Computed values

CrGa5Ru6 (Immm) by r2SCAN meta-GGA → Cr-site V_zz -0.56 ×10²¹ V/m², quadrupole asymmetry parameter for chromium 0.68, Cr quadrupolar coupling magnitude 2.05 MHz, maximum chromium nuclear quadrupole resonance (NQR) frequency 1.10 MHz
Al9Cu3Y2 (C2/c) by r2SCAN meta-GGA → resistivity–mean free path product along the worst axis 33.0 ×10⁻¹⁶ Ω m²
GaTe (R3m) by HSE06+D3 → calculated smallest valence-to-conduction band separation at the same k-point 1.33 eV, theoretical density 5.71 g/cm^3, formation energy ΔE_cp relative to the most competing phases 6 meV/atom [expt.: GaTe (P63/mmc): smallest direct gap = 1.45 eV (film, optical transmission); GaTe (monoclinic, C2/m): density = 5.44 g/cm³]
GaHg3Sr (I4mm), cell parameters taken from SrZn3Ga by r2SCAN meta-GGA → lowest zone-center optical phonon frequency (negative if imaginary) 27.44 cm-1
Ag3F7Ti (R3m) by DFT (PBEsol) → lowest zone-center optical phonon frequency (negative if imaginary) 52.69 cm-1, mean electronic dielectric constant ε_∞ 3.968, long-wavelength refractive index n_∞ averaged over polarisation directions 1.992, birefringence (n_e − n_o) -0.053
CoNiY2 (Amm2) by r2SCAN meta-GGA → DOS at the Fermi level 0.61 per eV per atom
As4Rh6Yb (P-6m2) by r2SCAN meta-GGA → 5d orbital population per Yb atom (occupied states) 2.0, 4f orbital population per Yb atom (occupied states) 13.7, occupied Yb 4f band centre relative to E_F -0.31 eV, 4d orbital population per Rh atom (occupied states) 8.2, occupied Rh 4d band centre relative to E_F -2.94 eV, 4s orbital population per As atom (occupied states) 1.5
BaHfNbO6Sr (F-43m) by SCAN → formation energy from the elements -3.4 eV atom⁻¹
antifluorite dimagnesium carbide, temperature: 300, mass of: C, mass: 28.1 by Boltzmann equation in r²SCAN, with C's mass set to 28.1 → orientation-averaged phonon thermal conductivity at room temperature from the Boltzmann transport equation using r²SCAN and a modified mass for one element 16.37 W/m·K, largest eigenvalue of κ_lat (r2SCAN, phonon BTE, T = 300 K, one element's mass altered) 16.37 W/m·K, minimum over directions of the lattice thermal conductivity κ_l at room temperature from r2SCAN Boltzmann transport with mass substitution on one element 16.37 W/m·K, ratio of maximum to minimum directional lattice thermal conductivity at room temperature from the Boltzmann transport equation with r2SCAN and an altered atomic mass for one element 1.00, direction-averaged κ_L at room temperature without isotope scattering (r2SCAN phonon BTE, modified atomic mass for one element) 16.73 W/m·K, r²SCAN BTE mode-averaged phonon linewidth normalized by frequency at room temperature with mass substitution on one element 3.23 %
La2N4SnSr (Cmcm) by r2SCAN meta-GGA → pressure coefficient of the band gap dE_g/dP 3.3 meV/GPa, calculated slope of E_g versus the natural logarithm of volume -0.33 eV, calculated volume deformation potential of the minimum direct band gap -3.02 eV, inverse volume compressibility 102 GPa
indium monotelluride-I by r2SCAN meta-GGA → formation energy from the elements -0.4 eV atom⁻¹ [expt.: formation enthalpy = -71.2 kJ/mol (298.15 K, direct synthesis in a calorimetric bomb)]
As2MnPd7 (I4/mmm) by r2SCAN meta-GGA → Bader volume averaged over Mn sites 11.3 Å3, Bader volume averaged over Pd sites 17.0 Å3, Bader volume averaged over As sites 14.7 Å3
cinnabar mercury telluride (P3121), start: r²SCAN, carriers: electrons by G0W0@r²SCAN, with spin-orbit coupling where it matters, at 300 K → m*_DOS (electrons, G0W0) 0.30 m_e
B2BaCuO5 (C2) by r2SCAN meta-GGA → shortest B–O bond length 1.35 Å, shortest Cu–O bond length 1.92 Å, shortest Ba–O bond length 2.70 Å
CuTe2Y (P2/m) by Slack's formula on r²SCAN's elastic constants → κ_L (Slack, 300 K) 2.3 W/m·K
Na3Tl3FeO8 (C2/m) by r2SCAN meta-GGA → 6s orbital population per Tl atom (occupied states) 0.8, DOS-weighted average of E − E_VBM over occupied Tl 6s states -5.70 eV, 6p orbital population per Tl atom (occupied states) 0.7, DOS-weighted average of E − E_VBM over occupied Tl 6p states -3.46 eV, 3d orbital population per Fe atom (occupied states) 5.7, DOS-weighted average of E − E_VBM over occupied Fe 3d states -4.32 eV
ZrCuSiAs-type AsLaMnO by r2SCAN meta-GGA → calculated energy band gap 1.0 eV [expt.: band gap = 1.07 eV (tetragonal, ceramic, DC resistivity)]
amorphous Ga2O3, Ga-site In by HSE06 hybrid DFT (remark: this method missed its lab check; a learned potential made the glass; only 2 of 6 sites gave a value) → standard deviation over sites of the vertical charge transition level above the VBM, charge -1 to -2 0.06 eV
TiV2 (I4/mmm) by r2SCAN meta-GGA → largest local moment 1.78 μ_B, μ_0M_s 0.00 T, magnitude of the spin polarisation of the Fermi-level density of states 0.00 %, energy advantage of parallel spin alignment over the best alternative arrangement -99 meV per magnetic atom
Al7FO16Sr6 (I-42d), O-site Cl, 16e site at (0.07, 0.19, 0.31), most favorable growth conditions for the defect by r²SCAN with HSE06 band edges → E_form at the VBM (q = +1) -1.57 eV, E_form at the VBM (q = 0) 2.32 eV, E_form at the VBM (q = -1) 6.49 eV
LaPtAl2Si (I4mm) by r2SCAN meta-GGA → G-modulus 64.6 GPa, elastic modulus (E) 161 GPa, transverse contraction ratio 0.25, theoretical density 7.08 g/cm^3, inverse volume compressibility 106 GPa, universal anisotropy index A^U 0.05
Al2Ga5 (C2/c) by r2SCAN meta-GGA → Bader volume averaged over Ga sites 19.7 Å3, Bader volume averaged over Al sites 13.5 Å3
AgCl6MnTl2 (I4/m) by r²SCAN+U+rVV10 → average Bader charge of Tl 0.80 e, average Bader charge of Ag 0.78 e, average Bader charge of Mn 1.53 e, average Bader charge of Cl -0.65 e
GaLu4Mg3 (P4/mmm) by OFR2 → near-Fermi-level density of states (DOS, window half-width ≈ 0.2 eV) 0.789 states/eV per atom
Be3Cs2S4 (Ibam) by r2SCAN meta-GGA → shortest Be–S bond length 2.15 Å, shortest Cs–S bond length 3.48 Å
Be2GeO7Y2 (P-421m) by GW (G0W0@r²SCAN) → calculated energy band gap 7.4 eV
M-type yttrium tantalate by r2SCAN meta-GGA → pressure coefficient of the band gap dE_g/dP 1.8 meV/GPa, calculated slope of E_g versus the natural logarithm of volume -0.29 eV, calculated volume deformation potential of the minimum direct band gap 0.55 eV, inverse volume compressibility 161 GPa
Ca3IrO6 (R-3) by r2SCAN meta-GGA → m*_DOS (electrons) 7.0 m_e, conduction band effective density of states N_c at room temperature 4.6e+20 cm^-3, energy separation to the next conduction band of the same spin 0.01 eV, opposite-spin CB edge relative to the overall CB minimum 0.05 eV, m_h 7.9 m_e, m*_DOS,h 10 m_e
Bi2Se3(0001) on PbSe(100), lattice match 2 by r²SCAN+rVV10 with HSE06 band edges → valence-band edge of the film above that of the substrate -0.950 eV, conduction-band edge of the film above that of the substrate -1.04 eV
NiTi2O2(PO4)2 (P21/c) by r²SCAN+U → hole mass 18° off the bc-plane normal 3.0 m_e, effective hole mass along a direction tilted 18° from the c axis 6.3 m_e, b-axis hole mass m_h,b 8.3 m_e
Ca3CuPt3 (Cmcm), Cu-site Zn, on 1 of 6 sublattice sites by r2SCAN meta-GGA → ΔE_sub -0.7 eV
lithium trititanate (P21/m), valence-band holes by r²SCAN with spin–orbit coupling (remark: The holes are so heavy that they may hop rather than move in bands, which the calculation assumes) → S at carrier concentration 1e+18 cm⁻³ and T = 300 K 769 uV/K, S at carrier concentration 1e+19 cm⁻³ and T = 300 K 570 uV/K, S at carrier concentration 1e+20 cm⁻³ and T = 300 K 373 uV/K, S at carrier concentration 1e+21 cm⁻³ and T = 300 K 182 uV/K